First-principles data

crystal	symmetry	system	functional	remark	result	experiment
LaRhGa	P6_3/mmc	-	HSE06	doubtful: it includes the strain energy of another functional's geometry	formation energy -0.90 eV/atom	-
U(BH4)3	Fm-3c	-	HSE06	-	computed least direct gap 2.40 eV	-
Sr2GdOsO6	P2_1/c	Mössbauer hyperfine parameters of 155Gd	r²SCAN	-	isomer shift against a source in SmPd3 (Gd) 0.46 mm/s	-
Ge0.23As0.07Se0.39S0.31 glass	-	-	r2SCAN+rVV10	a learned potential made the glass	harmonic heat capacity (500 K) 0.385 J/(g K); harmonic heat capacity (600 K) 0.389 J/(g K)	-
RbAuSe	Cmcm	interstitial hydrogen atom (H_i), growth conditions most conducive to defect formation	r2SCAN+rVV10 with HSE06 band edges	-	formation energy with Fermi level at valence band top (charge +1) 0.97 eV; formation energy with Fermi level at valence band top (charge 0) 2.08 eV; formation energy with Fermi level at valence band top (charge -1) 3.27 eV	-
RuB (ruthenium monoboride)	Immm	-	r²SCAN	-	highest mode slope 3.3 cm-1/GPa; highest mode Gruneisen parameter 1.23; least Gruneisen parameter of modes from 50 cm-1 1.22; bulk modulus 299 GPa	RuB (P-6m2): bulk modulus 261 GPa (powder)
Ag2CdI4 (silver cadmium iodide)	I-42m	(1 0 1) surface, 11.3 Å thick film	HSE06	-	computed smallest direct gap 3.309 eV	-
Na3Y2ScSe6	C2/m	-	r2SCAN+rVV10	-	mean phonon frequency (Na) 151 cm-1; mean phonon frequency (Y) 145 cm-1; mean phonon frequency (Sc) 190 cm-1; mean phonon frequency (Se) 136 cm-1	-
W3MoN4	P-6m2	-	PET-OMAD-S (machine-learned potential)	without LO-TO splitting	highest zone-center phonon frequency 538 cm-1	-
TiMnRuGa	F-43m	-	r²SCAN	metallic, and in good metals electrons carry most of the heat	bulk over shear modulus 2.78; longitudinal sound speed 5.16 km/s; transverse sound speed 2.54 km/s; mean sound speed 2.86 km/s; Debye temperature 353 K; minimum lattice thermal conductivity 0.98 W/(m K)	-
monolayer PdSe2 on Bi(0001)	-	-	r2SCAN+rVV10 with HSE06 band edges	this method failed a lab check: a barrier's change between two contacts, against spectra	electron barrier 0.727 eV; hole barrier 1.518 eV	-
MnNi4Al6	Immm	double counting: fixed, bands: pbesol, kelvin: 600	PBEsol+DMFT at 600 K with a fixed double counting, paramagnetic	-	paramagnet's gap by DMFT 0.0 eV; paramagnet's largest lasting local moment along one axis by DMFT 1.88 μB; largest instantaneous local moment along one axis by DMFT 2.50 μB	-